rhombohedral Al9Y2Ca (R-3m) was studied in HSE06 (remark: doubtful: it includes the strain energy of another functional's geometry), where its E_f equals -0.37 eV atom⁻¹. tetragonal Sc4AsTe3 (I4/mmm) was studied in r2SCAN, where its unscreened intraband plasma energy equals 3.93 eV, its minimum unscreened ħω_p over polarizations equals 1.96 eV, its lowest-energy plasmon equals 16.67 eV, its solar absorptance αs (opaque) equals 58 %, its luminous transmittance of a 10 nm thick film equals 58 % and its hyperbolic bandwidth equals 0.08 eV. orthorhombic PdLa2O4 (Cmce) was studied in r2SCAN, where its mean La Bader volume equals 18.1 Å^3, its mean Pd Bader volume equals 17.8 Å^3 and its mean O Bader volume equals 12.9 Å^3. Within r2SCAN+rVV10, monoclinic NpH2Cl8 (C2/m) is found to have a conduction-band effective mass of 19.00 mₑ. Within r2SCAN, Ni4Sb3Te5 (R3) is found to have a bulk modulus B0 of 84 GPa. monoclinic Fe4VGe (C2/m) was studied in r2SCAN with spin–orbit coupling, where its V orbital moment for magnetization along the b axis equals -0.027 μB. Experimentally, CoBa2O4 (P21/c) has an ordered moment of 2.69 μB (for Co, at 5 K, by neutron diffraction, on a single crystal). Within HSE06, orthorhombic CoBa2O4 (Cmcm) is found to have a maximum absolute local magnetic moment on Co (atomic-sphere integration) of 3.02 μB and a maximum absolute local magnetic moment on O (atomic-sphere integration) of 0.39 μB. Within vdW-DF3-opt2, trigonal AlIn2P3 (P-3m1) is found to have a V/N of 19.3 Å^3/atom. orthorhombic NiYSi (Pnma) was studied in r2SCAN, where its colour parameter L* equals 73, its CIELAB a* equals 2, its yellowness (b*) equals 5 and its metric chroma C*ab equals 6. Within r2SCAN with spin–orbit coupling, orthorhombic copper barium tin selenide (Ama2) (remark: The undoped crystal's own electrons and holes change the coefficient by 10 μV/K or more up to 10¹⁹ per cm³ at 900 K, and the second set's often at heavier doping and lower temperature too. Those values, of which some even have their sign reversed, hang on the gap, and on giving electrons and holes the same relaxation time. r2SCAN usually makes a gap too narrow) is found to have an undoped conductivity σ divided by scattering time τ at 600 K of 0.0030 ×10¹⁸ per Ω m s and an undoped conductivity σ divided by scattering time τ at 900 K of 0.068 ×10¹⁸ per Ω m s. Within r2SCAN+rVV10 with HSE06 band edges, the bismuth oxychloride/antimony triiodide vdW heterojunction is found to have a conduction band offset of BiOCl with respect to SbI3 of -0.639 eV. P63mc CdS(11-20) on Pnma GeS(100) was studied in r2SCAN+rVV10 with HSE06 band edges, where its valence band offset of CdS with respect to GeS equals -1.08 eV and its conduction band offset of CdS with respect to GeS equals -0.57 eV. Within r2SCAN with HSE06 band edges, S on Si's site in Ag10Si3S11 (P-1) (site 2i at 0.3 0.51 0.3) (remark: further charges may be stable) is found to have a number of singly occupied orbitals in the 0 charge state of 0.00, a number of singly occupied orbitals in the -1 charge state of 1 and a number of singly occupied orbitals in the -2 charge state of 0.00. Within r2SCAN, tetragonal Al5PdCo4 (P4/mmm) is found to have a plasma frequency ωp of 3.78 eV, a r.m.s. Fermi speed of 4.64 ×10⁵ m/s, a bulk resistivity × electron mean free path of 17.5 ×10⁻¹⁶ Ω m², a ħω_p,min of 3.56 eV, a maximum Drude plasma frequency of 3.89 eV and a product of bulk resistivity and mean free path (ρ0λ) along the optimal axis of 16.4 ×10⁻¹⁶ Ω m². The point defect H_i in delta-gallium(II) selenide (under the most favorable growth conditions for the defect) was studied in r2SCAN+rVV10 with HSE06 band edges, where its formation energy at the VBM for charge state +1 equals 1.13 eV, its formation energy at the VBM for charge state 0 equals 2.19 eV and its formation energy at the VBM for charge state -1 equals 2.59 eV. Hole transport in brucite (magnesium dihydroxide) was studied in r2SCAN with spin–orbit coupling, where its peak thermoelectric power factor per relaxation time at room temperature equals 20 ×10¹⁰ W/(m K² s), its peak thermoelectric power factor per relaxation time at 600 K equals 45 ×10¹⁰ W/(m K² s) and its peak thermoelectric power factor per relaxation time at 900 K equals 63 ×10¹⁰ W/(m K² s). Within HSE06, tetragonal AuKSe2 (P4/mbm) ((100)-plane biaxial strain: -3%, cell clamped out of plane) is found to have a lowest zone-center optical phonon frequency (negative if imaginary) of 21.04 cm-1. Within r2SCAN, orthorhombic RuTa (Cmmm) is found to have an imaginary part of the interband dielectric function at 3 eV of 26 and an imaginary part of the interband dielectric function at 5 eV of 15. PdPt2 (I4/mmm) was studied in r2SCAN, where its unscreened intraband plasma energy equals 7.64 eV, its minimum unscreened ħω_p over polarizations equals 7.51 eV, its quasi-static Q_LSPR (−ε1/ε2) at 633 nm equals 1.1, its solar absorptance αs (opaque) equals 21 %, its luminous transmittance of a 10 nm thick film equals 19 % and its hyperbolic bandwidth equals 0.00 eV. tetragonal Ag4ScLa5 (P4/mmm) was studied in r2SCAN, where its E_f equals -0.19 eV atom⁻¹. Within HSE06, electrons as charge carriers in tetragonal Bi2PrO4Br (P4/mmm) is found to have a Seebeck coefficient (1e+18 cm⁻³ doping, 300 K) of -337 μV/K, a Seebeck coefficient (1e+19 cm⁻³ doping, 300 K) of -155 μV/K and a Seebeck coefficient (1e+20 cm⁻³ doping, 300 K) of -44 μV/K. The point defect N_O in monoclinic CaTe2O5 (P21/c) (crystallographic site 4e, x/a = 0.2, y/b = 0.52, z/c = 0.85) was studied in r2SCAN with HSE06 band edges, where its free-to-bound emission linewidth at room temperature (electron capture in charge state 0) equals 0.68 eV. trigonal Ga3Pb3SbSi2O14 (P321) was studied in r2SCAN, where its mean Pb Bader volume equals 21.5 Å^3, its mean Ga Bader volume equals 8.2 Å^3, its mean Sb Bader volume equals 8.7 Å^3, its mean Si Bader volume equals 2.9 Å^3 and its mean O Bader volume equals 14.6 Å^3. AgCuGa2Te2S2 (C2) was studied in r2SCAN+rVV10, harmonic, where its lowest Γ-point optical phonon frequency (r2SCAN, negative if imaginary) equals 29 cm-1, its frequency of the top phonon branch at Γ at the r2SCAN level, ignoring LO-TO splitting equals 322 cm-1, its softest cell-doubling zone-boundary phonon in r2SCAN (imaginary frequencies given as negative) equals 30 cm-1, its r2SCAN imaginary soft-mode frequency (most negative value, 0 if none) equals 0 cm-1, its maximum phonon energy ħω_max (r²SCAN) equals 338 cm-1 and its r²SCAN mean phonon frequency equals 159 cm-1. Within r2SCAN, tetragonal AlAg2La5 (I4/mcm) is found to have a La-5d N(EF) per eV per La atom of 1.18, a La-4f N(EF) per eV per La atom of 0.12, an Ag-4d N(EF) per eV per Ag atom of 0.071 and an Al-3p N(EF) per eV per Al atom of 0.58. Within r2SCAN, monoclinic Pt4Rh3Mn2 (C2/m) is found to have a maximum spin moment within an atomic sphere of 3.93 μB. Within DD-PBE0, the neutral point defect Va_S in tetragonal AgYS2 (P-421m) (32-atom host supercell) is found to have a calculated largest energy gap near the Fermi level of 2.445 eV and a calculated HOMO-LUMO gap of 2.445 eV. The (Cu_i + Ca_Al) complex in α-aluminum oxide (R-3c) was studied in HSE06 (remark: the host may rearrange around Ca_Al–Cu_i(-2)), where its metastable (-/2-) charge transition level above the VBM equals 6.96 eV and its metastable (-/2-) charge transition level below the CBM equals 1.15 eV. monoclinic K5NaCe2S6O24 (C2/m) was studied in r2SCAN+U, where its one-dimensional rms displacement of K atoms at 298 K equals 0.148 Å, its one-dimensional rms displacement of Na atoms at 298 K equals 0.118 Å, its one-dimensional rms displacement of Ce atoms at 298 K equals 0.088 Å, its one-dimensional rms displacement of S atoms at 298 K equals 0.094 Å and its one-dimensional rms displacement of O atoms at 298 K equals 0.123 Å. Within r2SCAN with HSE06 band edges, Ga vacancy in YAg2GaS4 (P1) (site 1a at 0.43 0.55 0.52, in the growth that favours it most) (remark: further charges may be stable) is found to have a midgap formation energy of 0.34 eV. orthorhombic AlLa3O6 (Cmc21) was studied in r2SCAN, where its average partial charge on lanthanum by Bader partitioning equals 2.14 e, its average partial charge on aluminum by Bader partitioning equals 2.54 e and its average partial charge on oxygen by Bader partitioning equals -1.49 e. cubic InCu4Sc (F-43m) was studied in LDA, where its electronic density of states near the Fermi level (within about 0.2 eV) equals 0.102 states/eV per atom.